{"formula": "monoclinic La2Si2O7(011) on top of cubic SiGe(110)", "xc": "r2SCAN+rVV10 with HSE06 band edges", "VBO (La2Si2O7 relative to SiGe) [eV]": -2.38, "CBO (La2Si2O7 relative to SiGe) [eV]": 3.56}
{"formula": "LaMoMnSi2", "sg": "I-4m2", "xc": "r2SCAN", "absorptive part of the interband relative permittivity at 3 eV": 13, "absorptive part of the interband relative permittivity at 5 eV": 9.3}
{"formula": "NiP2O7", "sg": "P21", "xc": "r2SCAN+U", "b-axis hole mass mh,b [m_e]": 6.4, "hole effective mass at 17° from the a axis [m_e]": 9.1, "effective hole mass along a direction tilted 17° from the normal to the a–b plane [m_e]": 11}
{"formula": "cubic RuAl(110) grown on monoclinic VS4(11-1)", "xc": "r2SCAN+rVV10", "remark": "this method failed a lab check: work of separation", "work of separation W_sep [J/m²]": 2.07}
{"formula": "NaAgCl2", "sg": "R-3m", "xc": "HSE06", "computed band gap [eV]": 4.10}
{"formula": "Al3VO7", "sg": "R3m", "xc": "r2SCAN", "formation energy [eV per atom]": -3.00}
{"formula": "GaN", "case": "arsenic on the nitrogen site neighboring calcium on the gallium site", "xc": "r2SCAN", "remark": "As_N–Ca_Ga can rearrange into a lower defect", "complex binding energy ((As_{N}-Ca_{Ga})[+] formed from As_{N}[+] + Ca_{Ga}[0], isolated defects minus complex) [eV]": 0.29, "complex binding energy ((As_{N}-Ca_{Ga})[0] formed from As_{N}[0] + Ca_{Ga}[0], isolated defects minus complex) [eV]": 0.27, "complex binding energy ((As_{N}-Ca_{Ga})[−] formed from As_{N}[0] + Ca_{Ga}[−], isolated defects minus complex) [eV]": -0.39}
{"formula": "Sn2Pb2S2TeSe", "sg": "Pm", "xc": "r2SCAN+rVV10", "lowest zone-center optical phonon frequency (negative if imaginary) [cm^-1]": 26.34}
{"formula": "YIrPO", "sg": "P4/nmm", "xc": "r2SCAN", "O 2p orbital occupancy per atom": 4.9, "centroid of the occupied O 2p PDOS (EF = 0) [eV]": -4.88}
{"formula": "Mo3Te4Se2", "sg": "P-6m2", "xc": "r2SCAN+rVV10", "remark": "without LO-TO splitting", "highest Γ-point phonon frequency [cm^-1]": 336}
{"formula": "Cs2KBr3", "sg": "P-3m1", "xc": "r2SCAN+rVV10", "⟨V_Bader⟩(Cs) [Å3]": 40.5, "⟨V_Bader⟩(K) [Å3]": 22.9, "⟨V_Bader⟩(Br) [Å3]": 48.4}
{"formula": "bcc K", "experimental value": "a = 5.32 Å (bcc)", "xc": "HSE06", "length of lattice vector a [angstrom]": 5.324}
{"formula": "rhombohedral Ti5Al2C3(0001) grown on rhombohedral BiAlO3(11-20)", "xc": "r2SCAN+rVV10", "remark": "this method failed a lab check: work of separation", "work of separation W_sep [J/m²]": 4.32}
{"formula": "Sr2P7I", "sg": "P213", "xc": "r2SCAN+rVV10", "incompressibility [GPa]": 34}
{"formula": "Y5AsTe4", "sg": "I4/mmm", "xc": "r2SCAN+rVV10", "closest Y–As contact distance [angstrom]": 2.76, "closest Y–Te contact distance [angstrom]": 3.03}
{"formula": "chalcopyrite BeGeAs2", "case": "hydrogen interstitial, in the growth that favours it most", "xc": "r2SCAN with HSE06 band edges", "defect formation energy at mid-gap [eV]": 2.12}
{"formula": "calcite-type InBO3", "experimental value": "refractive index = 1.7717 (at 643.8 nm, along c, minimum-deviation prism)", "xc": "HSE06", "electronic dielectric constant": 3.30, "real part of the refractive index": 1.82, "optical anisotropy Δn": 0.101, "reflectivity below the band gap": 0.084, "electronic part of the polarisability (αel) [Å³ per formula unit]": 5.44}
{"formula": "RbLiCuAs", "sg": "P21/m", "xc": "HSE06", "length of lattice vector a [angstrom]": 6.329, "cell parameter along the b axis [angstrom]": 4.978, "cell parameter along the c axis [angstrom]": 6.613, "crystallographic density Dx [g/cm3]": 3.687, "average nearest-neighbour interatomic distance [angstrom]": 2.687, "lattice angle β of the conventional cell [degrees]": 93.55}
{"formula": "Ca4ZnO5", "sg": "I4", "xc": "r2SCAN", "density-of-states mass of conduction electrons [m_e]": 0.44, "effective density of states for electrons at T = 300 K [cm^-3]": 7.3e+18, "spacing of the two lowest CBs [eV]": 1.99, "hole mass [m_e]": 2.8, "m*_DOS,h [m_e]": 16, "effective DOS Nv (T = 300 K) [cm^-3]": 1.5e+21}
{"formula": "ZnAu2O4", "sg": "I41/amd", "xc": "r2SCAN", "incompressibility [GPa]": 86}
{"formula": "Y8RuAu2", "sg": "C2/m", "xc": "r2SCAN", "Y 4d orbital occupancy per atom": 2.1, "centroid of the occupied Y 4d PDOS (EF = 0) [eV]": -1.40, "Ru 4d orbital occupancy per atom": 7.5, "centroid of the occupied Ru 4d PDOS (EF = 0) [eV]": -1.91, "Au 5d orbital occupancy per atom": 9.5, "centroid of the occupied Au 5d PDOS (EF = 0) [eV]": -5.00}
{"formula": "ErCuSi", "sg": "P63/mmc", "xc": "r2SCAN", "density of states at the Fermi level [per eV per atom]": 0.35}
{"formula": "ScCoSi3", "sg": "Cmmm", "xc": "r2SCAN", "formation energy [eV per atom]": -0.57}
{"formula": "La5CoGe2", "sg": "Pnma", "xc": "r2SCAN", "closest La–Co contact distance [angstrom]": 2.58, "closest La–Ge contact distance [angstrom]": 3.13}
{"formula": "Ag3NbSe2S2", "sg": "Cmm2", "case": "holes", "xc": "r2SCAN+SOC", "(PF/τ)_max (300 K) [×10¹⁰ W/(m K² s)]": 15, "(PF/τ)_max (600 K) [×10¹⁰ W/(m K² s)]": 38, "(PF/τ)_max (900 K) [×10¹⁰ W/(m K² s)]": 55}
{"formula": "LaGe5(001)", "sg": "Immm", "case": "outermost layer 2 Ge, subsurface LaGe", "xc": "r2SCAN", "work function φ [eV]": 4.53}
{"formula": "BaCoTaO5", "sg": "C2/c", "xc": "r2SCAN+U", "density-of-states mass of conduction electrons [m_e]": 13, "effective density of states for electrons at T = 300 K [cm^-3]": 1.1e+21, "energy separation to the next conduction band of the same spin [eV]": 0.00, "hole mass [m_e]": 4.6, "m*_DOS,h [m_e]": 7.9, "effective DOS Nv (T = 300 K) [cm^-3]": 5.5e+20}
{"formula": "Ca5Ge3O11", "sg": "P-1", "xc": "r2SCAN", "most intense Raman peak [cm^-1]": 764, "integrated intensity of the strongest Raman line as a percentage of the total": 19, "differential Raman cross section per unit volume of the strongest line [×10⁻⁹ per cm per sr]": 55, "total Raman efficiency S_tot [×10⁻⁹ per cm per sr]": 280, "mean optical dielectric constant": 3.16}
{"formula": "Zn15Ga", "sg": "P-6m2", "xc": "r2SCAN", "energy below which phonons contribute half of the electrical resistivity at 77 K [meV]": 6.0}
{"formula": "NbSiP(100)", "sg": "P4/nmm", "case": "outermost layer NbSiP, subsurface NbSiP", "xc": "r2SCAN", "scalar surface stress ½ Tr f (positive if tensile) [N/m]": 0.7}
{"formula": "Sc2Rh2Ga3", "sg": "C2/m", "xc": "r2SCAN", "shear modulus G [GPa]": 48.1, "elastic modulus (E) [GPa]": 128, "Poisson's coefficient ν": 0.33, "crystallographic density Dx [g/cm3]": 7.17, "B [GPa]": 120, "elastic anisotropy (universal index)": 1.1}
{"formula": "Zn2MnSe3", "sg": "Cc", "xc": "r2SCAN and PBEsol+U", "maximum polar LO phonon wavenumber [cm^-1]": 249}